Simulation summary

formula & symmetry & system & measured & theory & remark & result \\
\hline
In2HfSe3 & P21/m & - & - & r2SCAN+rVV10 & - & vib. entropy (50 K) 61.2 J/(mol K); vib. entropy (100 K) 130.8 J/(mol K); vib. entropy (200 K) 222.6 J/(mol K); vib. entropy (298 K) 280.2 J/(mol K); vib. entropy (600 K) 382.8 J/(mol K); vib. entropy (1000 K) 459.0 J/(mol K) \\
ScAg$_2$Zn$_{10}$ & Fmmm & - & - & r²SCAN & - & hull distance 61 meV atom⁻¹; cohesive energy (E$_{coh}$) 1.99 eV per atom; electronic density of states at the Fermi level N(E$_F$) 0.39 per eV per atom; band-structure Sommerfeld coefficient γ$_{band}$ 11.8 mJ/(mol K²); density 7.51 g/cm³ \\
Ti$_6$VRh$_5$ & Immm & - & - & r²SCAN & - & hull distance 0.0 meV atom⁻¹; cohesive energy (E$_{coh}$) 5.73 eV per atom; electronic density of states at the Fermi level N(E$_F$) 0.65 per eV per atom; band-structure Sommerfeld coefficient γ$_{band}$ 18.4 mJ/(mol K²); density 8.07 g/cm³ \\
V$_3$WCr$_4$ & P4/mmm & - & - & r²SCAN & - & hull distance 70 meV atom⁻¹; cohesive energy (E$_{coh}$) 4.45 eV per atom; electronic density of states at the Fermi level N(E$_F$) 0.75 per eV per atom; band-structure Sommerfeld coefficient γ$_{band}$ 14.16 mJ/(mol K²); density 8.77 g/cm³; energy of formation including the spin-orbit interaction 0.048 eV per atom \\
ScRh$_4$In$_3$ & R$\bar{3}$m & - & - & PBEsol+DMFT & - & γ$_{el}$ 10.136 mJ/(mol K²) \\
Sc$_2$FeRu$_3$C$_2$P$_2$ & Cm & ε$_{biax}$ = -0.8% in the (100) plane & - & PBEsol+DMFT & - & γ$_{el}$ 10.50 mJ/(mol K²) \\
Ba$_2$AuIn$_3$Al$_4$ & P$\bar{4}$m2 & - & - & r²SCAN & - & hull distance 89 meV atom⁻¹; cohesive energy (E$_{coh}$) 3.33 eV per atom; electronic density of states at the Fermi level N(E$_F$) 0.34 per eV per atom; band-structure Sommerfeld coefficient γ$_{band}$ 7.9 mJ/(mol K²); density 6.01 g/cm³; energy of formation including the spin-orbit interaction -0.427 eV per atom \\
CoPt6In & P4/mmm & -1% biaxial strain in the (001) plane & - & PBEsol+DMFT & not the ground state & γ$_{el}$ 53.880 mJ/(mol K²) \\
Co$_2$V$_2$Se$_3$S$_3$ & Pm & - & - & PBEsol+DMFT & - & γ$_{el}$ 22.71 mJ/(mol K²) \\
Sc$_2$GeN & P6$_3$/mmc & - & - & r2SCAN+rVV10, quasi-harmonic to first order, at constant pressure, with the electrons' part, if any & - & C$_p$(300 K) from r2SCAN 86.4 J/(mol K) \\
BaAg$_3$Cd$_2$ & P6/mmm & - & - & r²SCAN & - & hull distance 5 meV atom⁻¹; cohesive energy (E$_{coh}$) 2.35 eV per atom; electronic density of states at the Fermi level N(E$_F$) 0.39 per eV per atom; band-structure Sommerfeld coefficient γ$_{band}$ 5.46 mJ/(mol K²); density 7.87 g/cm³ \\
Ti3Si & P42/n & double counting: fixed, bands: pbesol, kelvin: 600 & - & PBEsol+DMFT at 600 K with a fixed double counting & - & proportion of states on the magnetic ions at the poorer edge of the DMFT band gap, defined as 0 if the gap is absent or set by a broad band 0.00 %; electronic heat capacity coefficient by DMFT 12.8 mJ/(mol K²) \\
Y$_3$TiBi$_5$ & P6$_3$/mcm & - & - & r2SCAN+rVV10 & - & hull distance 72 meV atom⁻¹; cohesive energy (E$_{coh}$) 4.17 eV per atom; electronic density of states at the Fermi level N(E$_F$) 0.35 per eV per atom; band-structure Sommerfeld coefficient γ$_{band}$ 7.38 mJ/(mol K²); density 9.28 g/cm³; energy of formation including the spin-orbit interaction -0.750 eV per atom \\
Mn$_4$Al$_3$ & I4/mmm & - & - & PBEsol+DMFT & - & γ$_{el}$ 22.561 mJ/(mol K²) \\
Cu3Sn with Ga on 2 of 10 Sn sites & - & - & - & r²SCAN & - & excess volume relative to the pure elements -9.25 %; formation enthalpy -0.0199 eV/atom; energy relative to competing phases 0.020 eV/atom \\
Pr$_3$CoGe$_2$ & Pnma & - & - & r²SCAN & - & hull distance 59 meV atom⁻¹; electronic density of states at the Fermi level N(E$_F$) 0.48 per eV per atom; band-structure Sommerfeld coefficient γ$_{band}$ 6.84 mJ/(mol K²); density 6.85 g/cm³; net magnetisation without the 4f contribution 0.07 μB per formula unit \\
In12GaSn3 & P4/mmm & - & - & r²SCAN & - & cohesive energy (E$_{coh}$) 2.53 eV per atom; electronic density of states at the Fermi level N(E$_F$) 0.45 per eV per atom; band-structure Sommerfeld coefficient γ$_{band}$ 17.0 mJ/(mol K²); density 7.17 g/cm³; energy of formation including the spin-orbit interaction 0.060 eV per atom \\
CaMg$_2$In$_3$ & P6$_3$/mmc & - & - & r²SCAN & - & hull distance 89 meV atom⁻¹; cohesive energy (E$_{coh}$) 2.39 eV per atom; electronic density of states at the Fermi level N(E$_F$) 0.37 per eV per atom; band-structure Sommerfeld coefficient γ$_{band}$ 5.22 mJ/(mol K²); density 4.76 g/cm³ \\
La$_2$Mn$_2$Ge$_2$C & C2/m & - & - & r²SCAN & - & hull distance 0.0 meV atom⁻¹; cohesive energy (E$_{coh}$) 4.85 eV per atom; electronic density of states at the Fermi level N(E$_F$) 0.19 per eV per atom; band-structure Sommerfeld coefficient γ$_{band}$ 3.08 mJ/(mol K²); density 6.58 g/cm³ \\
Mn3Ni12Ge & P4/mmm & - & - & r²SCAN & - & hull distance 4 meV atom⁻¹; cohesive energy (E$_{coh}$) 4.55 eV per atom; electronic density of states at the Fermi level N(E$_F$) 0.53 per eV per atom; band-structure Sommerfeld coefficient γ$_{band}$ 19.8 mJ/(mol K²); density 8.76 g/cm³ \\
monoclinic MgWO$_4$ & - & - & linear thermal expansion coefficient = 8.26 10⁻⁶/K (along b, 303 to 873 K, high-temperature powder XRD), heat capacity = 109.14 J/(mol K) (monoclinic, 298.15 K), standard entropy = 101.2 J/(mol K) (monoclinic, 298 K) & GGA-PBEsol & - & lowest zone-centre optic mode frequency (negative when imaginary) 99.12 1/cm; mean linear expansion coefficient α at 300 K 7.086 10⁻⁶/K; Grüneisen parameter at 300 K 1.111; constant-pressure heat capacity at 300 K 109.68 J/(mol K); absolute entropy at 298.15 K 102.30 J/(mol K) \\
Ta$_5$VC$_6$ & C2/m & - & - & r²SCAN & - & hull distance 19 meV atom⁻¹; cohesive energy (E$_{coh}$) 8.17 eV per atom; electronic density of states at the Fermi level N(E$_F$) 0.30 per eV per atom; band-structure Sommerfeld coefficient γ$_{band}$ 8.4 mJ/(mol K²); density 13.09 g/cm³; energy of formation including the spin-orbit interaction -0.649 eV per atom \\
rock-salt SnSb & - & - & SnSb (phase not stated): linear thermal expansion coefficient = 15.8 10⁻⁶/K (298 K) & r²SCAN & - & mean linear expansion coefficient α at 300 K 18.05 10⁻⁶/K; Grüneisen parameter at 300 K 2.215; constant-pressure heat capacity at 300 K 51.44 J/(mol K); absolute entropy at 298.15 K 94.82 J/(mol K) \\
SrN$_2$ & I4/mmm & - & bulk modulus = 78 GPa (298 K, synchrotron powder XRD in a diamond-anvil cell) & r²SCAN & - & volume V at T = 300 K 15.74 A^3/atom; mass density at 300 K 4.07 g/cm³; static bulk modulus 72 GPa; 0 K bulk modulus 69 GPa; 300 K bulk modulus 66 GPa; C$_p$(300 K) 62.7 J/(mol K) \\
Ti$_5$Pd$_4$Zn & Pmmm & - & - & r²SCAN & - & hull distance 41 meV atom⁻¹; cohesive energy (E$_{coh}$) 4.61 eV per atom; electronic density of states at the Fermi level N(E$_F$) 0.78 per eV per atom; band-structure Sommerfeld coefficient γ$_{band}$ 18.4 mJ/(mol K²); density 7.87 g/cm³ \\
(ZrO$_2$)$_{0.83}$(HfO$_2$)$_{0.17}$ glass & - & - & - & r2SCAN+rVV10 & a learned potential made the glass & phonon entropy at 300 K 2.27 k_B per atom; zero-point energy (ZPE) 68.1 meV atom⁻¹ \\
BaCuAg & I$\bar{4}$m2 & - & - & r²SCAN & - & hull distance 54 meV atom⁻¹; cohesive energy (E$_{coh}$) 3.06 eV per atom; electronic density of states at the Fermi level N(E$_F$) 0.48 per eV per atom; band-structure Sommerfeld coefficient γ$_{band}$ 3.39 mJ/(mol K²); density 6.26 g/cm³ \\
Hf$_2$C & P$\bar{3}$m1 & - & - & a learned potential, harmonic, on a structure that the potential relaxed and DFT didn't & - & upper edge divided by lower edge of the lowest-frequency gap in the phonon spectrum computed with a machine-learning force field (1 without a gap) 1.04; ZPE (MLIP) 52.0 meV atom⁻¹; vibrational entropy at 298 K by a learned potential 80.7 J/(mol K) \\
Bi$_2$S$_3$ & R$\bar{3}$m & - & Bi2S3 (Pnma): heat capacity = 122.2 J/(mol K) (298.15 K, evaluated compilation) & r2SCAN+rVV10 & - & constant-volume heat capacity at 50 K 46.5 J/(mol K); constant-volume heat capacity at 100 K 84.5 J/(mol K); constant-volume heat capacity at 200 K 111.5 J/(mol K); constant-volume heat capacity at 298 K 118.5 J/(mol K); constant-volume heat capacity at 600 K 123.0 J/(mol K); constant-volume heat capacity at 1000 K 124.0 J/(mol K) \\
TiSiC$_2$ & R3m & - & - & r²SCAN & - & lowest zone-centre optic mode frequency (negative when imaginary) 180.4 1/cm; mean linear expansion coefficient α at 300 K 2.833 10⁻⁶/K; α$_{⊥c}$(300 K) 3.278 10⁻⁶/K; α$_c$ at 300 K 1.944 10⁻⁶/K; Grüneisen parameter at 300 K 0.720; constant-pressure heat capacity at 300 K 63.60 J/(mol K) \\
TaPd$_5$ & C2/m & - & - & r²SCAN & - & hull distance 66 meV atom⁻¹; cohesive energy (E$_{coh}$) 5.08 eV per atom; electronic density of states at the Fermi level N(E$_F$) 0.67 per eV per atom; band-structure Sommerfeld coefficient γ$_{band}$ 9.42 mJ/(mol K²); density 13.05 g/cm³; energy of formation including the spin-orbit interaction -0.334 eV per atom \\
Nb$_3$CrC$_4$ & Pm$\bar{3}$m & - & - & PBEsol+DMFT & - & γ$_{el}$ 28.896 mJ/(mol K²) \\